Calculated properties

[DFT (r2SCAN)] Sc2FeGa3 in P63/mmc: nearest neighbours (Fe–Ga) = 2.57 Å, nearest neighbours (Sc–Ga) = 2.94 Å
[DFT (r2SCAN)] orthorhombic Al2W3O12: nearest neighbours (W–O) = 1.77 Å, nearest neighbours (Al–O) = 1.86 Å
[DFT (r2SCAN)] tetragonal AgTaO3: calculated least direct gap with spin-orbit coupling = 2.02 eV
[hybrid DFT (HSE06)] non-crystalline O0.6Sc0.4, carbon on the oxygen site, mean over sites (remark: this method missed its lab check; a learned potential made the glass; only 3 of 6 sites gave a value): vertical level above valence band (charge +2 to +1) = 4.21 eV, vertical level below conduction band (charge +2 to +1) = 1.29 eV
[DFT (r2SCAN)] ZrGe2O6 in P-31m, #162: bulk modulus = 233 GPa
[DFT (r2SCAN)] Ba2Ru3O10 in C2/m, #12: volume = 13.0 Å³ per atom
[r2SCAN+rVV10] CaSbS2Br in Pnma, #62, (1 0 1)-oriented surface: surface ionization energy = 6.25 eV
[DFT (r2SCAN)] Mg2ScO3 in Immm, #71: net moment = 0.00 μB per atom
[DFT (r2SCAN)] Ag3AuS2 in R32, #155: volume = 23.8 Å³ per atom [experimental value: Ag3AuS2 (P4132): volume = 19.13 Å³/atom (diffraction)]
[DFT (r2SCAN)] Sc5NiPt4 in P4/mmm: colour CIELAB (L*) = 75, colour CIELAB (a*) = 3, colour CIELAB (b*) = 30, colour CIELAB (C*) = 30
[WC] B2 NiMn in Pm-3m: net moment = 2.18 μB per atom
[DFT (r2SCAN)] AgS2 in Cc: mean Bader charge (Ag) = 0.45 e, mean Bader charge (S) = -0.23 e